First-principles data

Crystal & Symmetry & System & Functional & Remark & Calculated band gap [eV] & lab value \\
\hline
ordered Ge$_{0.5}$Si$_{0.5}$O$_{2}$ & Cmmm & using the SnSiO$_{4}$ cell parameters & HSE & - & 2.55 & - \\
Na$_{4}$EuTe$_{3}$ (sodium europium telluride) & I4/mcm & - & GGA-PBE & - & 0.00 & - \\
InTe & - & sheet & HSE & - & 2.23 & - \\
2H delafossite silver aluminate & - & - & GGA-PBEsol & - & 1.53 & AgAlO2 (β, cristobalite type): band gap 2.95 eV \\
Sc$_{2}$CS & P6$_{3}$/mmc & - & HSE & - & 0.39 & - \\
TlAg$_{2}$PSe$_{4}$ & I$\bar{4}$2m & - & HSE & - & 1.44 & - \\
intermetallic Co$_{2}$Pd$_{2}$Be$_{3}$Al & P4/mmm & - & r²SCAN & - & 0.00 & - \\
CsYBr$_{3}$ (cesium yttrium bromide) & P6$_{3}$/mmc & - & HSE & - & 0.35 & - \\
CuGeI$_{3}$ & P3m1 & - & r2SCAN+D4 & - & 0.75 & - \\
CsAu & Pm-3m & +1.6% biaxial strain in the (110) plane & HSE06@PBE & - & 1.01 & unstrained CsAu (Pm-3m): band gap 2.5 eV \\
β-sodium azide & - & - & r²SCAN & doubtful: the cell's symmetry or starting geometry may have kept it from a lower structure & 4.44 & - \\
NaLaSnI$_{3}$Br$_{3}$ & P3 & - & GGA-PBE & - & 2.62 & - \\
matlockite-type bismuth oxyiodide & - & - & HSE06 with spin-orbit coupling & - & 1.89 & band gap 1.74 eV (matlockite, indirect) \\
Y$_{2}$InN$_{3}$ (yttrium indium nitride) & P$\bar{3}$m1 & - & HSEsol & - & 2.26 & - \\
ThNI & P4/nmm & - & HSE & - & 3.76 & - \\
B3SeS4 & P21/m & - & HSE06+D3 & - & 2.20 & - \\
open-framework silicon (Si24) & Cmcm & - & r²SCAN & - & 0.70 & band gap 1.3 eV (Si24, orthorhombic, direct, approximate value) \\
Sr$_{2}$SnSe$_{3}$S & Ama2 & - & DD-RSH-CAM with spin-orbit coupling & - & 3.60 & - \\
BaCdThO4 & Cmc21 & - & HSE & - & 4.17 & - \\
ordered Sc$_{0.5}$Al$_{0.5}$N & P4/mmm & under uniaxial strain of +3.6% in the [110] direction, other dimensions fixed & GW (G₀W₀@PBE) & - & 1.80 & - \\
Mg3Cd5O8 & Pm & - & LDA & - & 0.51 & - \\
alpha-osmium tetraphosphide & P2$_{1}$/c & - & evGW0 & - & 1.17 & band gap 0.4 eV (r, CdP4 type, powder, 300 to 500 K, thermal gap, twice the resistivity activation energy, resistivity vs temperature) \\
Tl$_{2}$PbCl$_{4}$ (thallium lead chloride) & I$\bar{4}$2d & - & HSE & - & 3.29 & - \\
BiRuTe (bismuth ruthenium telluride) & P2$_{1}$/c & start: r²SCAN & GW (G₀W₀@r2SCAN) & - & 0.67 & - \\